CsYSiS$_{4}$ [P2$_{1}$2$_{1}$2$_{1}$, orthorhombic] | PBEsol ΔSCF, scaled to measurement | estimated E$_{abs}$ (Ce³⁺, lowest 4f→5d): 2.96 eV